Simulation summary

| formula | space group | system | theory | remark | result | expt. |
|---|---|---|---|---|---|---|
| TiCu | P4/mmm | lattice parameters set to TiGa values | r2SCAN meta-GGA | doubtful | Hill shear modulus 43.38 GPa; Young's modulus (Voigt–Reuss–Hill average) 111.9 GPa; elastic stiffness coefficient c11 149.8 GPa; elastic stiffness coefficient c12 39.51 GPa; elastic stiffness coefficient c13 72.03 GPa; elastic stiffness coefficient c33 134.4 GPa | unstrained TiCu (amorphous): Young's modulus = 100 GPa |
| Mg2Ti3SnO10 | Cm | - | SevenNet-l3i5 (machine-learned potential) | - | Hill shear modulus 62.50 GPa; Young's modulus (Voigt–Reuss–Hill average) 164.7 GPa; maximum phonon frequency at Γ (simulation cell) 743.2 cm^-1; E_mix (ref. MgTi2O5 and MgSn2O5, both Cmcm) 21.82 meV atom⁻¹; ν_VRH 0.317; polycrystalline longitudinal sound velocity 7.621 km s⁻¹ | - |
| NaNCO | R3m | biaxially strained by +2% in the (11-20) plane | DFT (PBEsol) | - | Hill shear modulus 7.89 GPa; Young's modulus (Voigt–Reuss–Hill average) 21.18 GPa; elastic strain energy 1.966 meV atom⁻¹; mean in-plane stress (negative in compression) 1.258 GPa; ν_VRH 0.343 | - |
| ordered Sc0.25Ga0.25Al0.5N | P-42m | biaxially strained by +3.6% in the (001) plane | DFT (PBEsol) | - | Hill shear modulus 71.62 GPa; Young's modulus (Voigt–Reuss–Hill average) 187.5 GPa; elastic stiffness coefficient c11 257.4 GPa; elastic stiffness coefficient c12 109.0 GPa; elastic stiffness coefficient c13 144.1 GPa | - |
| Al3BAs4 | P-43m | - | DFT (PBEsol) | - | Hill shear modulus 48.54 GPa; Young's modulus (Voigt–Reuss–Hill average) 121.9 GPa; maximum phonon frequency at Γ (simulation cell) 527.8 cm^-1; E_mix (ref. AlAs and BAs, both F-43m) 132.4 meV atom⁻¹; ν_VRH 0.255; Vickers hardness predicted by an empirical model 7.329 GPa | - |
| WRuCuAl5 | P4/mmm | - | DFT (PBEsol) | - | Hill shear modulus 100.6 GPa; Young's modulus (Voigt–Reuss–Hill average) 250.5 GPa; elastic stiffness coefficient c11 255.8 GPa; elastic stiffness coefficient c12 141.8 GPa; elastic stiffness coefficient c13 97.92 GPa; elastic stiffness coefficient c33 286.6 GPa | - |
| cubic ZrOS | - | - | PET-OMAD-S (machine-learned potential) | - | Hill shear modulus 51.64 GPa; Young's modulus (Voigt–Reuss–Hill average) 137.6 GPa; elastic stiffness coefficient c11 198.9 GPa; elastic stiffness coefficient c12 105.1 GPa; elastic stiffness coefficient c44 55.09 GPa; ν_VRH 0.332 | - |
| ordered Mg0.5Cd0.5Se | R3m | - | PET-OMAD-S (machine-learned potential) | - | Hill shear modulus 13.20 GPa; Young's modulus (Voigt–Reuss–Hill average) 36.36 GPa; elastic stiffness coefficient c11 71.17 GPa; elastic stiffness coefficient c12 40.90 GPa; elastic stiffness coefficient c13 36.23 GPa; elastic stiffness coefficient c33 74.31 GPa | - |
| ordered RbIn0.5Ga0.5Se2 | I-42m | - | AM05 | - | Hill shear modulus 12.07 GPa; Young's modulus (Voigt–Reuss–Hill average) 30.18 GPa; elastic stiffness coefficient c11 34.19 GPa; elastic stiffness coefficient c12 10.21 GPa; elastic stiffness coefficient c13 6.62 GPa | - |
| rock-salt LiCl | Fm-3m | - | PET-OMAD-S (machine-learned potential) | - | Hill shear modulus 23.37 GPa; Young's modulus (Voigt–Reuss–Hill average) 57.05 GPa; elastic stiffness coefficient c11 62.24 GPa; elastic stiffness coefficient c12 19.94 GPa; elastic stiffness coefficient c44 24.98 GPa; ν_VRH 0.221 | shear modulus = 19.3 GPa, Young's modulus = 47.97 GPa (NaCl structure, polycrystal, 298 K, Voigt-Reuss-Hill average of single-crystal constants, from single-crystal elastic constants), C11 = 49.27 GPa (B1, single crystal, 298 K, adiabatic), C12 = 22.8 GPa (NaCl structure, single crystal, 298 K, adiabatic, ultrasonic), C44 = 25 GPa (cubic, 298 K), Poisson's ratio = 0.217 (rock salt, 300 K, Hill average of measured single-crystal constants, ultrasonic pulse) |
| CaAl2S4 | I-4 | - | DFT (PBEsol) | - | Hill shear modulus 18.68 GPa; Young's modulus (Voigt–Reuss–Hill average) 47.09 GPa; elastic stiffness coefficient c11 88.69 GPa; elastic stiffness coefficient c12 18.86 GPa; elastic stiffness coefficient c13 22.42 GPa | - |
| B1 BaS | - | biaxially strained by -0.8% in the (110) plane | DFT (PBEsol) | - | Hill shear modulus 26.90 GPa; Young's modulus (Voigt–Reuss–Hill average) 68.14 GPa; elastic strain energy 1.332 meV atom⁻¹; mean in-plane stress (negative in compression) -0.719 GPa; ν_VRH 0.267 | - |
| rock-salt SrO | - | at 6 gigapascals | DFT (PBEsol) | - | Hill shear modulus 66.68 GPa; Young's modulus (Voigt–Reuss–Hill average) 168.9 GPa; elastic stiffness coefficient c11 245.2 GPa; elastic stiffness coefficient c12 58.01 GPa; elastic stiffness coefficient c44 52.98 GPa | SrO (Fm-3m) at ambient pressure: shear modulus = 58.7 GPa, Young's modulus = 146.9 GPa (240 K, Hill average of single-crystal elastic constants), C11 = 168.2 GPa (single crystal, 240 K); SrO (cubic, Fm-3m) at ambient pressure: C44 = 59 GPa (single crystal, 300 K); SrO (rocksalt, Fm-3m) at ambient pressure: C12 = 46 GPa |
| pyrite-type RuSe2 | - | - | DFT (PBEsol) | - | Hill shear modulus 102.7 GPa; Young's modulus (Voigt–Reuss–Hill average) 254.2 GPa; elastic stiffness coefficient c11 346.8 GPa; elastic stiffness coefficient c12 68.19 GPa; elastic stiffness coefficient c44 83.65 GPa | - |
| ordered Ga0.5Al0.5Sb | R3m | - | PET-OMAD-S (machine-learned potential) | - | Hill shear modulus 27.72 GPa; Young's modulus (Voigt–Reuss–Hill average) 69.73 GPa; elastic stiffness coefficient c11 90.13 GPa; elastic stiffness coefficient c12 29.50 GPa; elastic stiffness coefficient c13 23.82 GPa; elastic stiffness coefficient c33 97.52 GPa | - |
| fcc Pd | - | at 6 gigapascals | PET-OMAD-S (machine-learned potential) | - | Hill shear modulus 40.57 GPa; Young's modulus (Voigt–Reuss–Hill average) 114.7 GPa; elastic stiffness coefficient c11 243.6 GPa; elastic stiffness coefficient c12 212.1 GPa; elastic stiffness coefficient c44 74.84 GPa; ν_VRH 0.414 | Pd (Fm-3m) at ambient pressure: shear modulus = 43 GPa (polycrystal), Young's modulus = 113 GPa (291 K), C11 = 234 GPa, C12 = 176.1 GPa (0 K, low-temperature limit), C44 = 71.73 GPa (single crystal, 300 K), Poisson's ratio = 0.39 (polycrystal, 295 K) |
| O3-NaRhO2 | - | - | DFT (PBEsol) | - | Hill shear modulus 70.10 GPa; Young's modulus (Voigt–Reuss–Hill average) 178.1 GPa; elastic stiffness coefficient c11 282.0 GPa; elastic stiffness coefficient c12 92.12 GPa; elastic stiffness coefficient c13 74.89 GPa | - |
| C | Fd-3m | at 8 GPa | DFT (PBE) | - | Hill shear modulus 537.1 GPa; Young's modulus (Voigt–Reuss–Hill average) 1162 GPa; elastic stiffness coefficient c11 1093 GPa; elastic stiffness coefficient c12 147.3 GPa; elastic stiffness coefficient c44 584.8 GPa | C (diamond, Fd-3m) at ambient pressure: shear modulus = 535 GPa, Young's modulus = 1000 GPa, C11 = 1076 GPa (300 K), C12 = 125 GPa (single crystal, 298 K, adiabatic), C44 = 577.4 GPa (single crystal, Brillouin scattering) |
| cubic BP | - | at 20 gigapascals | PET-OMAD-S (machine-learned potential) | - | Hill shear modulus 148.5 GPa; Young's modulus (Voigt–Reuss–Hill average) 368.6 GPa; elastic stiffness coefficient c11 385.8 GPa; elastic stiffness coefficient c12 163.6 GPa; elastic stiffness coefficient c44 180.3 GPa; ν_VRH 0.241 | BP (F-43m) at ambient pressure: shear modulus = 136 GPa, Young's modulus = 324 GPa, C44 = 160 GPa (293 K), Poisson's ratio = 0.19; BP (cubic, F-43m) at ambient pressure: C11 = 315 GPa (single crystal, 298 K); BP (zincblende, F-43m) at ambient pressure: C12 = 100 GPa (298 K, Brillouin scattering) |
| RhNiAg2 | P4/mmm | - | MACE-MPA-0 (machine-learned potential) | - | Hill shear modulus 47.12 GPa; Young's modulus (Voigt–Reuss–Hill average) 125.2 GPa; elastic stiffness coefficient c11 207.8 GPa; elastic stiffness coefficient c12 65.17 GPa; elastic stiffness coefficient c13 100.7 GPa; elastic stiffness coefficient c33 153.2 GPa | - |
| antifluorite Na2S | Fm-3m | - | PET-OMAD-S (machine-learned potential) | - | Hill shear modulus 15.95 GPa; Young's modulus (Voigt–Reuss–Hill average) 40.27 GPa; elastic stiffness coefficient c11 50.78 GPa; elastic stiffness coefficient c12 16.93 GPa; elastic stiffness coefficient c44 15.34 GPa; maximum phonon frequency at Γ (simulation cell) 237.0 cm^-1 | C11 = 81.4 GPa (antifluorite), C12 = 33.4 GPa (antifluorite), C44 = 21.3 GPa (antifluorite) |
| Ti3NbN4 | P4/mmm | - | GFN1-xTB (tight binding) | - | Hill shear modulus 118.6 GPa; Young's modulus (Voigt–Reuss–Hill average) 307.3 GPa; elastic stiffness coefficient c11 428.7 GPa; elastic stiffness coefficient c12 187.1 GPa; elastic stiffness coefficient c13 154.8 GPa; elastic stiffness coefficient c33 404.5 GPa | - |
| wurtzite GaP | P63mc | lattice parameters set to AlP values | PET-MAD-S 1.6 (machine-learned potential) | - | Hill shear modulus 49.51 GPa; Young's modulus (Voigt–Reuss–Hill average) 121.4 GPa; elastic stiffness coefficient c11 145.0 GPa; elastic stiffness coefficient c12 45.25 GPa; elastic stiffness coefficient c13 28.33 GPa; elastic stiffness coefficient c33 170.8 GPa | unstrained GaP (F-43m): shear modulus = 55.3 GPa (isotropic average of measured elastic constants), Young's modulus = 142 GPa |
| rock-salt MgS | Fm-3m | at 10 gigapascals | PET-OMAD-S (machine-learned potential) | - | Hill shear modulus 72.94 GPa; Young's modulus (Voigt–Reuss–Hill average) 176.3 GPa; elastic stiffness coefficient c11 226.2 GPa; elastic stiffness coefficient c12 38.02 GPa; elastic stiffness coefficient c44 61.46 GPa; ν_VRH 0.208 | - |
| YGa2AlN4 | Pm | - | PET-MAD-S 1.6+D3(BJ) (machine-learned potential) | - | Hill shear modulus 64.47 GPa; Young's modulus (Voigt–Reuss–Hill average) 170.7 GPa; maximum phonon frequency at Γ (simulation cell) 777.3 cm^-1 | - |
| YZnPb | F-43m | - | PET-OMAD-S (machine-learned potential) | - | Hill shear modulus 12.20 GPa; Young's modulus (Voigt–Reuss–Hill average) 34.06 GPa; elastic stiffness coefficient c11 81.59 GPa; elastic stiffness coefficient c12 41.12 GPa; elastic stiffness coefficient c44 8.58 GPa; ν_VRH 0.396 | - |
| BPS4 | I-4 | - | PET-OMAD-S (machine-learned potential) | - | Hill shear modulus 31.23 GPa; Young's modulus (Voigt–Reuss–Hill average) 75.41 GPa; elastic stiffness coefficient c11 90.12 GPa; elastic stiffness coefficient c12 7.53 GPa; elastic stiffness coefficient c13 30.07 GPa; elastic stiffness coefficient c33 70.76 GPa | - |
| YCo2Si2 | I4/mmm | - | PET-OMAD-S (machine-learned potential) | - | Hill shear modulus 99.35 GPa; Young's modulus (Voigt–Reuss–Hill average) 243.7 GPa; elastic stiffness coefficient c11 260.3 GPa; elastic stiffness coefficient c12 100.5 GPa; elastic stiffness coefficient c13 94.24 GPa; elastic stiffness coefficient c33 240.4 GPa | - |
| half-Heusler TaFeSb | F-43m | - | PET-OMAD-S (machine-learned potential) | - | Hill shear modulus 76.36 GPa; Young's modulus (Voigt–Reuss–Hill average) 197.8 GPa; elastic stiffness coefficient c11 300.1 GPa; elastic stiffness coefficient c12 91.30 GPa; elastic stiffness coefficient c44 61.81 GPa; ν_VRH 0.295 | - |
| CsCl-type RhIn | - | - | PET-OMAD-S (machine-learned potential) | - | Hill shear modulus 31.84 GPa; Young's modulus (Voigt–Reuss–Hill average) 89.49 GPa; elastic stiffness coefficient c11 165.1 GPa; elastic stiffness coefficient c12 153.6 GPa; elastic stiffness coefficient c44 80.62 GPa; ν_VRH 0.405 | - |
| C15 NaPt2 | - | - | PET-OMAD-S (machine-learned potential) | - | Hill shear modulus 74.28 GPa; Young's modulus (Voigt–Reuss–Hill average) 188.9 GPa; elastic stiffness coefficient c11 214.3 GPa; elastic stiffness coefficient c12 99.33 GPa; elastic stiffness coefficient c44 88.18 GPa; ν_VRH 0.271 | - |
| TiCuCoAl | P4mm | - | PET-OMat-S (machine-learned potential) | - | Hill shear modulus 57.90 GPa; Young's modulus (Voigt–Reuss–Hill average) 152.3 GPa; elastic stiffness coefficient c11 181.0 GPa; elastic stiffness coefficient c12 103.7 GPa; elastic stiffness coefficient c13 120.6 GPa; elastic stiffness coefficient c33 185.3 GPa | - |